Computed values

| compound | symmetry | system | functional | remark | result | experiment |
|---|---|---|---|---|---|---|
| C7H14ClN10O6Pr | P-1 | - | r2SCAN+rVV10 | 4f levels left out | hull distance 208 meV per atom; D_calc 2.28 g/cm³ | - |
| Ca2LaGeS4Cl3 | Cmc21 | - | r²SCAN | - | minimum germanium–sulfur bond distance d_min 2.21 angstrom; minimum calcium–chlorine bond distance d_min 2.74 angstrom; minimum lanthanum–sulfur bond distance d_min 2.87 angstrom | - |
| baddeleyite-type hafnium dioxide | - | Ca_Hf-Sc_Hf complex | PBE0 | - | Eb for Ca_Hf′′ + Sc_Hf′ → (Ca_Hf-Sc_Hf)′′′ (energy cost of separating the pair) -0.34 eV | - |
| yttrium silver sulfide Y6Ag2S | P21/c | - | r²SCAN | - | minimum yttrium–sulfur bond distance d_min 2.72 angstrom; minimum yttrium–silver bond distance d_min 2.97 angstrom | - |
| W2CoB2 | Immm | - | GGA-PBEsol | - | shear modulus 225 GPa; E-modulus 559 GPa | - |
| CaZnSiP2Te | R3m | - | r²SCAN | - | D_calc 3.94 g/cm³; cohesive energy Ec 3.42 eV atom⁻¹; density of states at the Fermi level 0.199 per eV per atom | - |
| RbBa(BF4)F2 | P1 | - | r²SCAN | - | electron DOS mass mde 0.61 m_0; NC (300 K) 1.2e+19 per cm³; energy difference between the first and second conduction bands 1.58 eV; hole effective mass 8.1 m_0; valence band DOS mass 10 m_0; effective density of states at the valence band edge at 300 K 8.2e+20 per cm³ | - |
| CaBiO2Cl | P21/m | absolute temperature 300 K | r²SCAN | - | phonon thermal conductivity (κph) 3.1 W/(m K); κL (isotopically pure) 3.1 W/(m K); lattice thermal conductivity at a grain size of 100 nm 2.3 W/(m K); lattice thermal diffusivity (D_lat) 1.7 mm²/s; heat capacity at constant volume (Cv) 1.80 MJ/(m³ K); heat-capacity-weighted anharmonic linewidth-to-frequency ratio in percent 3.4 | - |
| half-Heusler TiPdSn | - | absolute temperature 300 K | r²SCAN | - | cubic anharmonic force as a percentage of the harmonic force at classical thermal displacements 16; 4ph percentage of the scattering rate of heat-carrying modes 5; wave-like tunneling share of κL in percent 0.00 | - |
| LaZr2Si | Cmcm | - | MACE-MPA-0 (machine-learned potential) | doubtful: the cell is unstable against strain in DFT | G_Hill 24.66 GPa; E_Hill 66.27 GPa; νH 0.344; longitudinal sound velocity vl (polycrystalline) 4.146 km/s; polycrystalline transverse sound velocity 2.023 km/s; θD from elastic constants 234.3 K | - |
| praseodymium iron oxide PrFeO3 | Pnma | - | r2SCAN+U | 4f levels left out | computed E_gap 2.70 eV | band gap 1.99 eV (powder, diffuse reflectance) |
| ordered Mg0.2Cd0.8S | R3m | Li_Mg | DD-RSH-CAM | - | (+1/−1) CTL above the VBM 0.93 eV; (+1/−1) CTL below the CBM 2.12 eV | - |